Q: What does the free ion's multiplets give for Li1 Nd1 S2 (Pm)?
A: The effective paramagnetic moment μ$_{eff}$ of the isolated f-electron ion at 300 K is 3.7 μ_B.

Task: estimate the r²SCAN+rVV10 result for Lu1 Rb1 Te2 (R-3m).
Answer: mean atomic volume 35.5 Å3/atom

Q: What does DFT (LDA) give for cadmium selenite (R-3c)?
A: The average DOS within approximately ±0.2 eV of the Fermi level is 0.613 states/eV per atom.

Q: What does r²SCAN+rVV10 give for C1 Ir1 Na2 (P-3m1)?
A: The crystal density is 5.72 g/cm^3, the cohesive energy is 4.11 eV atom⁻¹ and the N(E$_{F}$) is 0.379 per eV per atom.

Task: estimate the PET-OMat-S+D3(BJ) (machine-learned potential) result for a two-dimensional crystal of zinc dichloride (R-3m) (1L).
Answer: cleavage energy E$_{cl}$ 0.21 J/m2

Q: What does DFT-r2SCAN give for Rh1 Zn2 (Fddd)?
A: The mean atomic volume is 13.6 Å3/atom.

Task: estimate the DFT-PBEsol result for Bi1 Dy1 Rh1 (P-62m).
Answer: crystal density 12.20 g/cm^3 and N(E$_{F}$) 0.52 per eV per atom

Q: What does PBE+D3(BJ) give for H2CdO2 (P-3m1) (-1% biaxial strain in the (0001) plane)?
A: The mean atomic volume is 9.8 Å3/atom.
When unstrained H2CdO2 (Cm) is measured, the volume is 9.85 Å³/atom (diffraction).